At the PBEsol level, PbAs2O6 (P-31m) shows a frequency of the lowest Γ-point optical mode (negative values denote imaginary frequencies) of 84.75 cm^-1, an average linear CTE at 300 K of 6.955 ppm/K, a Grüneisen constant γ at 300 K of 1.030, a Cp (300 K) of 164.34 J/(mol K) and an absolute entropy at 298.15 K of 174.06 J/(mol K).
According to PBEsol, In2BP3 (I-4m2) has a frequency of the lowest Γ-point optical mode (negative values denote imaginary frequencies) of 50.49 cm^-1, an average linear CTE at 300 K of 5.164 ppm/K, a Grüneisen constant γ at 300 K of 0.738, a Cp (300 K) of 128.64 J/(mol K) and an absolute entropy at 298.15 K of 158.40 J/(mol K).
At the PET-OMAD-S (machine-learned potential) level, ordered In0.25Al0.75As (P-43m) shows a frequency of the lowest Γ-point optical mode (negative values denote imaginary frequencies) of 56.75 cm^-1, an average linear CTE at 300 K of 4.257 ppm/K, a Grüneisen constant γ at 300 K of 0.521, a Cp (300 K) of 45.34 J/(mol K) and an absolute entropy at 298.15 K of 62.32 J/(mol K).
At the PET-OMAD-S (machine-learned potential) level, beryllium (Be) (P6_3/mmc) (under 6 GPa pressure) shows a frequency of the lowest Γ-point optical mode (negative values denote imaginary frequencies) of 478.8 cm^-1, an average linear CTE at 300 K of 8.034 ppm/K, a basal-plane linear expansion coefficient α_⊥ at 300 K of 8.085 ppm/K, a linear thermal expansivity along c at 300 K of 7.933 ppm/K, a Grüneisen constant γ at 300 K of 1.027 and a Cp (300 K) of 15.02 J/(mol K). In experiments on Be (A3, P63/mmc) at ambient pressure, the linear thermal expansion coefficient is 11 10⁻⁶/K (single crystal, along c). In experiments on Be (P63/mmc) at ambient pressure, the Grüneisen parameter is 1.2 (295 K, experimental ambient value of the thermodynamic parameter) and the heat capacity is 16.45 J/(mol K) (at STP). In experiments on Be (hcp, P63/mmc) at ambient pressure, the linear thermal expansion coefficient is 12.4 10⁻⁶/K and the linear thermal expansion coefficient is 12.3 10⁻⁶/K (in the basal plane, 293 K).
At the PET-OMAD-S (machine-learned potential) level, wurtzite zinc telluride (ZnTe) shows a frequency of the lowest Γ-point optical mode (negative values denote imaginary frequencies) of 41.48 cm^-1, an average linear CTE at 300 K of 10.16 ppm/K, a basal-plane linear expansion coefficient α_⊥ at 300 K of 9.593 ppm/K, a linear thermal expansivity along c at 300 K of 11.29 ppm/K, a Grüneisen constant γ at 300 K of 1.025 and a Cp (300 K) of 48.52 J/(mol K). When ZnTe (F-43m) is measured, the linear thermal expansion coefficient is 8.2 10⁻⁶/K (300 K) and the heat capacity is 11.876 cal/(mol K) (298 K). When ZnTe (cubic, F-43m) is measured, the linear thermal expansion coefficient is 8.29 10⁻⁶/K (300 K). When ZnTe (sphalerite, F-43m) is measured, the linear thermal expansion coefficient is 8.19 10⁻⁶/K (300 K). When ZnTe (zincblende, F-43m) is measured, the Grüneisen parameter is 0.07 (low-temperature limit, from thermal expansion).
According to PBEsol, GaAl2P2As (I-4m2) has a frequency of the lowest Γ-point optical mode (negative values denote imaginary frequencies) of 90.62 cm^-1, an average linear CTE at 300 K of 3.896 ppm/K, a Grüneisen constant γ at 300 K of 0.558, a Cp (300 K) of 129.42 J/(mol K) and an absolute entropy at 298.15 K of 150.84 J/(mol K).
At the PBEsol level, A-type Y2O3 (P-3m1) shows a frequency of the lowest Γ-point optical mode (negative values denote imaginary frequencies) of 140.1 cm^-1, an average linear CTE at 300 K of 10.89 ppm/K, a basal-plane linear expansion coefficient α_⊥ at 300 K of 9.392 ppm/K, a linear thermal expansivity along c at 300 K of 13.89 ppm/K, a Grüneisen constant γ at 300 K of 1.891 and a Cp (300 K) of 102.95 J/(mol K). Experimentally, Y2O3 (Ia-3) has a linear thermal expansion coefficient of 7.46 10⁻⁶/K (300 to 1000 K, mean over range) and a heat capacity of 102 J/(mol K) (298 K). Experimentally, Y2O3 (cubic, Ia-3) has a linear thermal expansion coefficient of 6.56 10⁻⁶/K (single crystal) and a Grüneisen parameter of 1.164 (polycrystal, 298 K, resonance).
At the PBEsol level, cubic lithium bismuthide (Li3Bi) shows a frequency of the lowest Γ-point optical mode (negative values denote imaginary frequencies) of 168.9 cm^-1, an average linear CTE at 300 K of 32.83 ppm/K, a Grüneisen constant γ at 300 K of 1.470, a Cp (300 K) of 92.96 J/(mol K) and an absolute entropy at 298.15 K of 119.84 J/(mol K).